Simulation summary

When Cu2InGa (P4/mmm, #123) (constrained to the Ir2InGa lattice) is calculated with HSE06, the calculated bandgap energy is 0.0 eV.
When In2AlAsSe3 (Cm, #8) is calculated with r2SCAN+rVV10, the formation enthalpy is -0.7 eV atom⁻¹.
We ran r2SCAN on Ag4BiF10 (I4/m) and found that its plasma energy is 0.62 eV, its square root of the mean-square Fermi velocity is 0.99 ×10⁵ m/s, its ρλ is 132 ×10⁻¹⁶ Ω m², its minimum plasma energy ħω_p is 0.56 eV, its maximum plasma frequency is 0.73 eV and its product of bulk resistivity and mean free path (ρ_0λ) along the optimal axis is 98.4 ×10⁻¹⁶ Ω m².
When GaAlP2 (R3m) is calculated with r2SCAN, the fixed-lattice dE_CBM/dT at 300 K is -0.16 meV/K, the CBM ZPR (fixed lattice) is -39 meV and the CBM renormalization at 300 K without thermal expansion is -71 meV.
We ran r2SCAN on Sc2CuGa3 (Pmm2) and found that its shear modulus is 65.6 GPa, its elastic modulus (E) is 160 GPa, its Poisson's ratio ν is 0.22, its crystallographic density D_x is 5.90 g/cc, its bulk modulus is 92.7 GPa and its universal anisotropy is 0.35.
When Sr2MnGe2O7 (P-42_1m, #113) is calculated with r2SCAN+U, the calculated E_g (direct) is 2.51 eV. When Sr2MnGe2O7 (P-421m) is measured, the band gap is 3.5 eV (powder, diffuse reflectance).
We ran r2SCAN on ScIn2F6 (P-1, #2) (remark: has imaginary modes; without LO-TO splitting) and found that its top zone-centre optical mode is 575 cm-1.
We ran r2SCAN on Sr5CaAu6 (Immm, #71) and found that its hyperbolic window width is 0.00 eV and its average interband contribution to Im(ε) in the 800–2500 nm range is 5.4.
When amorphous Ge–Si–Se–S (41 at.% Ge, 25 at.% Si, 29 at.% Se and 5 at.% S) is calculated with r2SCAN+rVV10 (remark: a learned potential made the glass), the dens. is 4.128 g/cc, the elastic modulus (E) is 51.154 GPa, the CN_avg is 3.317, the average bond length is 2.403 angstrom and the ΔE_form is -0.064 eV atom⁻¹.
When Sc5Sn3 (I4/mcm, #140) is calculated with r2SCAN, the calculated E_gap with SO coupling is 0.00 eV.
When interstitial Cu in α-KHF2 (I4/mcm) is calculated with r2SCAN with HSE06 band edges, the trap level E_t − E_v (2+/+) is 3.47 eV, the trap depth E_c − E_t (2+/+) is 5.92 eV, the trap level E_t − E_v (+/0) is 7.28 eV, the donor ionization energy (+/0) is 2.12 eV, the acceptor ionization energy (0/−) is 7.35 eV and the trap depth E_c − E_t (0/−) is 2.05 eV.
When Sc4CoAg (F-43m, #216) is calculated with r2SCAN, the Sc-3d N(E_F) per eV per Sc atom is 1.19, the Co-3d N(E_F) per eV per Co atom is 0.57 and the Ag-4d N(E_F) per eV per Ag atom is 0.032.
We ran r2SCAN on La-site Be in amorphous LaO (atomic ratio La:O = 40:60) (average over sites) (remark: the same calculation in HSE06 failed its lab check; a learned potential made the glass) and found that its acceptor ionization energy (0/−) is 0.09 eV.
We ran PBEsol on WRu3CoSi5 (P4mm, #99) (-1.2% biaxial strain parallel to (001)) and found that its mean atomic volume is 12 Å³/atom.
When La6AuZn5 (Immm, #71) is calculated with r2SCAN, the formation enthalpy is -0.4 eV atom⁻¹.
When Mn8FeCoZn2 (I4/mmm, #139) is calculated with PBEsol (remark: not the ground state; doubtful), the stiffness matrix element C13 is 128.9 GPa, the stiffness matrix element C33 is 264.0 GPa, the stiffness matrix element C44 is 161.0 GPa, the largest local magnetic moment (spin contribution) is 1.759 μB, the Poisson's ratio ν_H in the Hill approximation is 0.234 and the longitudinal sound velocity v_l (polycrystalline) is 6.115 km s⁻¹.